{"formula": "Au14MnMg", "sg": "P4/mmm, no. 123", "case": "Mg_Au^{0} (site 3 of 5), calculated in a cell of 32 atoms", "xc": "PBEsol+DMFT", "largest lasting moment of a d shell in the paramagnet [μB]": 3.913, "largest instantaneous moment of a d shell [μB]": 3.987}
{"formula": "Ag8GeS6", "sg": "Pmn21", "xc": "DFT (r2SCAN)", "mean Bader basin volume (Ag) [Å³]": 19.1, "mean Bader basin volume (Ge) [Å³]": 12.4, "mean Bader basin volume (S) [Å³]": 22.8}
{"formula": "Ba2CuIr3O12", "sg": "P-1", "xc": "r2SCAN+U", "field gradient Vzz (Ba) [×10²¹ V/m²]": -16.2, "field gradient's asymmetry (Ba)": 0.15, "quadrupole coupling size (Ba) [MHz]": 92.3, "highest NQR line (Ba) [MHz]": 46.3, "field gradient Vzz (Cu) [×10²¹ V/m²]": -11.7, "field gradient's asymmetry (Cu)": 0.22}
{"formula": "Al2CoY", "sg": "Cmcm, no. 63", "case": "constrained to the YCoIn2 lattice", "xc": "MACE-MPA-0 (machine-learned potential)", "lowest optical phonon at the zone centre (negative if imaginary) [cm⁻¹]": 88.20}
{"formula": "niobium disulphide", "sg": "R-3m, no. 166", "case": "under biaxial strain of -0.5% in the (0001) plane", "xc": "HSE06+D3(BJ)", "remark": "without LO-TO splitting", "highest zone-center phonon frequency [cm⁻¹]": 437, "experiment": "unstrained NbS2 (3-layer polytype, R3m): highest zone-centre phonon 450 cm⁻¹ (Raman spectroscopy)"}
{"formula": "BaNaB12", "sg": "Fm-3m, no. 225", "xc": "DFT (r2SCAN)", "density [g/cm³]": 3.23, "energy above competing phases [meV/atom]": 16, "cohesive energy [eV/atom]": 5.79, "states at Fermi level [per eV per atom]": 0.12}
{"formula": "1T-HfTe2", "sg": "P-3m1", "case": "at 0.5 GPa", "xc": "r2SCAN+D3(BJ)", "lattice constant a [Å]": 3.957, "lattice constant c [Å]": 6.686, "density [g/cm³]": 7.943, "mean distance to the nearest neighbour [Å]": 2.876, "shortest distance from Hf to its first shell of neighbours [Å]": 2.876, "longest distance from Hf to its first shell of neighbours [Å]": 2.876, "experiment": "HfTe2 (P-3m1) at ambient pressure: a = 3.951, c = 6.658 Å"}
{"formula": "BaCaTa2O7", "sg": "Immm", "case": "holes", "xc": "HSE06 + spin-orbit coupling", "highest power factor over relaxation time (300 K) [×10¹⁰ W/(m K² s)]": 10, "highest power factor over relaxation time (600 K) [×10¹⁰ W/(m K² s)]": 15, "highest power factor over relaxation time (900 K) [×10¹⁰ W/(m K² s)]": 20}
{"formula": "blue bronze Mo10K3O30", "xc": "B3LYP", "lattice constant a [Å]": 19.146, "lattice constant b [Å]": 7.546, "lattice constant c [Å]": 10.347, "cell angle β [degrees]": 120.39}
{"formula": "GaRaSiH", "sg": "P3m1, no. 156", "xc": "DFT (r2SCAN)", "electrons per atom (filled shells, Ga 4s)": 1.1, "band centre from the valence band top (filled shells, Ga 4s) [eV]": -6.70, "electrons per atom (filled shells, Ga 4p)": 2.3, "band centre from the valence band top (filled shells, Ga 4p) [eV]": -3.37, "electrons per atom (filled shells, Si 3p)": 3.4, "band centre from the valence band top (filled shells, Si 3p) [eV]": -1.51}
{"formula": "PbSn2O6", "sg": "P321", "case": "(03-32) surface", "xc": "DFT (r2SCAN)", "surface energy [J/m²]": 1.34}
{"formula": "Ba3SeF3", "sg": "R-3", "xc": "r2SCAN+rVV10 and r2SCAN", "electron Frohlich coupling": 2.52, "electron polaron binding [meV]": 75, "electron polaron mass [m_e]": 1.9, "mean longitudinal polar phonon [meV]": 29}
{"formula": "ZnTi2ScC", "sg": "P4/mmm, no. 123", "xc": "DFT (r2SCAN)", "permittivity at 633 nm (ε1)": 7.2, "permittivity at 633 nm (ε2)": 17}
{"formula": "GaCuRu2Sc4", "sg": "R-3m, no. 166", "xc": "DFT (r2SCAN)", "interband ε2 (0.5 eV)": 51, "interband ε2 (0.75 eV)": 53, "interband ε2 (1 eV)": 28, "interband ε2 (1.25 eV)": 18, "interband ε2 (1.5 eV)": 13, "interband ε2 (2 eV)": 12}
{"formula": "Ga2Sr2Ge", "sg": "C2/m, no. 12", "xc": "DFT (r2SCAN)", "unscreened plasma energy of free electrons [eV]": 2.67, "least unscreened plasma energy over polarisations [eV]": 1.18, "lowest plasmon [eV]": 12.19, "sunlight absorbed by an opaque piece [%]": 52, "daylight through a 10 nm film [%]": 28, "width of hyperbolic range [eV]": 0.24}
{"formula": "C10H10AgClN4O4S", "sg": "P21212", "xc": "r2SCAN+rVV10", "electron mass (along a) [m_e]": 2.3, "electron mass (along b) [m_e]": 26, "electron mass (along c) [m_e]": 32}
{"formula": "NiYGe2", "sg": "Immm, no. 71", "xc": "DFT (r2SCAN)", "interband ε2 (0.5 eV)": 44, "interband ε2 (0.75 eV)": 22, "interband ε2 (1 eV)": 22, "interband ε2 (1.25 eV)": 24, "interband ε2 (1.5 eV)": 23, "interband ε2 (2 eV)": 19}
{"formula": "ordered Ba1.5Ca0.5Ge", "sg": "Ibam, no. 72", "xc": "r2SCAN shifted to the HSE06 gap", "refractive index at 589 nm (along a)": 4.46, "refractive index at 589 nm (along b)": 4.43, "refractive index at 589 nm (along c)": 4.04}
{"formula": "CuTa4Ge", "sg": "P4/mcc, no. 124", "xc": "DFT (r2SCAN)", "interband ε2 (0.5 eV)": 56, "interband ε2 (0.75 eV)": 37, "interband ε2 (1 eV)": 29, "interband ε2 (1.25 eV)": 25, "interband ε2 (1.5 eV)": 24, "interband ε2 (2 eV)": 24}
{"formula": "Cmc21 Bi2GeO5(110) on I-42d MgGeAs2(110)", "xc": "r2SCAN+rVV10 with HSE06 band edges", "valence offset (film less substrate) [eV]": -2.65, "conduction offset (film less substrate) [eV]": -0.634}
{"formula": "Zn20Fe2Zr", "sg": "Fd-3m, no. 227", "xc": "r2SCAN + spin-orbit coupling", "spin magnetisation [T]": 0.09}
{"formula": "NiK3O2 (100)", "sg": "P4_2/mnm, no. 136", "case": "t_film = 12.0 Å", "xc": "PBEsol+DMFT", "largest lasting moment of a d shell in the paramagnet [μB]": 1.043, "largest instantaneous moment of a d shell [μB]": 1.200}
{"formula": "niobium trisulfide-I", "sg": "P-1, no. 2", "case": "V_Nb^{0}, Wyckoff position 2i (0.21, 0.1, 0.34), Nb-rich limit", "xc": "r2SCAN+rVV10", "unrelaxed formation energy [eV]": 5.35, "change of net moment [μB]": 1}
{"formula": "RuFeSrGe2", "sg": "I-4m2, no. 119", "xc": "r2SCAN + spin-orbit coupling", "orbital moments (spins along a, Fe) [μB]": 0.067, "orbital moments (spins along a, Ru) [μB]": 0.009}